At the r2SCAN+U level, Gd3Ni2O9Ta [P2_1/c] shows a shear modulus of 79 GPa and a Young's modulus of 205 GPa.
According to r²SCAN, GaO6Tb3 [Cmc2_1] has a shear modulus of 67.9 GPa, a Young's modulus of 178 GPa, a Poisson ratio of 0.31, a density of 7.95 g/cm³, a hydrostatic bulk modulus of 153 GPa and a universal anisotropy index of 0.35.
According to r²SCAN, CRu2Sn2Y2 [C2/m] has a shear modulus of 43.4 GPa, a Young's modulus of 114 GPa, a Poisson ratio of 0.32, a density of 7.46 g/cm³, a hydrostatic bulk modulus of 102 GPa and a universal anisotropy index of 0.91.
At the r²SCAN level, AuLa4Pt3 [Pmm2] shows a shear modulus of 19.4 GPa, a Young's modulus of 53.9 GPa, a Poisson ratio of 0.39, a density of 10.7 g/cm³, a hydrostatic bulk modulus of 84.1 GPa and a universal anisotropy index of 0.96.
At the r2SCAN+rVV10 level, S4SnTl4 [P2_1/c] shows a shear modulus of 10.4 GPa, a Young's modulus of 27.4 GPa, a Poisson ratio of 0.32, a density of 6.96 g/cm³, a hydrostatic bulk modulus of 25.1 GPa and a universal anisotropy index of 0.14. Measurements on it find a density of 6.9 g/cm³.
At the r²SCAN level, Ir2Sr [P6_3/mmc] shows a shear modulus of 64.8 GPa, a Young's modulus of 171 GPa, a Poisson ratio of 0.32, a density of 13.8 g/cm³, a hydrostatic bulk modulus of 162 GPa and a universal anisotropy index of 0.10. In the lab, Ir2Sr (cubic Laves phase C15 (MgCu2 type), Fd-3m) shows a bulk modulus of 148.7 GPa.
According to r²SCAN, Ca3Au4Zn2 [C2/m] has a shear modulus of 20.8 GPa, a Young's modulus of 56.4 GPa, a Poisson ratio of 0.36, a density of 8.76 g/cm³, a hydrostatic bulk modulus of 61.1 GPa and a universal anisotropy index of 0.69.
At the r²SCAN level, Ca2Cu5Ni5 [Pmmm] shows a shear modulus of 61.3 GPa, a Young's modulus of 158 GPa, a Poisson ratio of 0.29, a density of 6.89 g/cm³, a hydrostatic bulk modulus of 123 GPa and a universal anisotropy index of 0.11.
According to r²SCAN, BiRh4Sc3 [R-3m] has a shear modulus of 19.3 GPa, a Young's modulus of 55.3 GPa, a Poisson ratio of 0.43, a density of 9.17 g/cm³, a hydrostatic bulk modulus of 139 GPa and a universal anisotropy index of 36.
At the r²SCAN level, Ca2Mn12P7 [P-6] shows a shear modulus of 66.2 GPa, a Young's modulus of 157 GPa, a Poisson ratio of 0.18, a density of 5.23 g/cm³, a hydrostatic bulk modulus of 82.5 GPa and a universal anisotropy index of 0.02.
According to r²SCAN, MgO3Se [Pnma] has a shear modulus of 62 GPa and a Young's modulus of 152 GPa.
According to r²SCAN, Sr5Ta4O15 [P-3c1] has a shear modulus of 73 GPa and a Young's modulus of 185 GPa.